compound  symmetry  case  theory  remark  result  experiment
Ge3Sb2O9  P63/m  interstitial H  r2SCAN+rVV10 with HSE06 band edges  -  (+/-) defect level above the top of the valence band 2.72 eV; (+/-) defect level below the bottom of the conduction band 1.76 eV  -
KV3O7  Pmmn  -  r2SCAN  -  E_form -2.58 eV/atom  -
NiP2Ti6  P-62m  -  r2SCAN  metallic, and in good metals electrons carry most of the heat  Pugh's ductility index (B/G) 1.73; longitudinal wave speed cL 7.44 km s⁻¹; shear wave velocity 4.26 km s⁻¹; Debye sound velocity vD 4.73 km s⁻¹; ΘD 574 K; minimum phonon thermal conductivity 1.5 W m-1 K-1  -
Fr3IO6Rb2  C2/m  -  r2SCAN  -  average volume per atom 22.2 A^3/atom  -
BaCu2GeS4  P3_121  on the r2SCAN structure  HISS  -  calculated direct band gap 2.98 eV  band gap = 2.47 eV (powder)
La2NiGa2  C2/m  -  r2SCAN  -  bare plasma frequency ωpl 2.72 eV; rms band velocity at the Fermi level 2.97 ×10⁵ m/s; resistivity–mean free path product (ρλ) 21.6 ×10⁻¹⁶ Ω m²; lowest free-carrier plasma energy 1.75 eV; max. plasma freq. 3.71 eV; resistivity scaling figure of merit ρλ for the best axis 12.9 ×10⁻¹⁶ Ω m²  -
CeNa3Te6Th2  C2/m  -  r2SCAN+rVV10  -  D(EF) 0.71 per eV per atom  -
monoclinic Dy2O3  -  -  r2SCAN shifted to the HSE06 gap  -  static refractive index n(0) 1.96; electronic dielectric constant 3.85; RI at 589 nm 1.99; zero-frequency electronic birefringence Δn(0) 0.041; birefringence (λ = 589 nm) 0.043; Vd 47  refractive index = 2.035 (B, at 589 nm); Dy2O3 (phase not stated): electronic permittivity = 3.42 (optical-region permittivity, evaporated thin film, amorphous or polycrystalline)
Nb3Sn2V  Amm2  -  optB88-vdW  -  calculated band gap Eg 0.00 eV  -
CoC4N2H4Br2  Cmmm  on the lattice of CoC4N2H4Cl2  HISS  -  highest spin moment of any atom 0.887 μB  -
RhW  P4/mmm  -  PET-OMAD-S (machine-learned potential)  -  GH 140.9 GPa; E_VRH 360.7 GPa; elastic constant C11 557.7 GPa; elastic constant C12 86.97 GPa; elastic constant C13 173.8 GPa; elastic constant C33 478.4 GPa  -
FeMg4O5  P-1  -  r2SCAN+U  -  energy above hull (E_hull) 11 meV atom⁻¹; ρ_calc 4.08 g/cm3  -
C14H15ClN2O2S  P-1  -  r2SCAN+rVV10  -  energy spacing of the two uppermost valence bands 0.07 eV  -
CuLi7  Cmmm  +3% shear strain between [010] and [100]  HSE06  doubtful: it relaxed to a cell whose proportions differ from the given one's by over 8%  density of electronic states g(E) within roughly 0.2 eV on either side of the Fermi level 0.364 states/eV per atom; strain energy Es 0.870 meV atom⁻¹; shear stress τ 0.401 GPa  -
LiNbO3-type LiO3Ta  -  Ti incorporated on the Ta sublattice  r2SCAN with HSE06 band edges  -  zero-phonon energy for electron capture at a centre of charge 0 4.37 eV; structural relaxation energy after a defect of charge 0 captures an electron 1.29 eV; avg. phonon energy (e⁻ capture at q = 0) 56 meV; lower bound on the HR factor for electron capture at charge 0 22.9; classical electron capture barrier for charge state 0 1.85 eV; photoluminescence peak energy for radiative recombination of a conduction-band electron with the defect in charge state 0 3.09 eV  -
HfZrO4  Pc  Sr on Hf's site next to Ta on Hf's site, an ordered alloy  HSE06  Sr_Hf–Ta_Hf(-6) can rearrange into a lower defect; some electrons of Sr_Hf–Ta_Hf(-6) may be the host's own; Sr_Hf–Ta_Hf(-6) may not be converged  magnetic moment (q = -6) 1 μB  -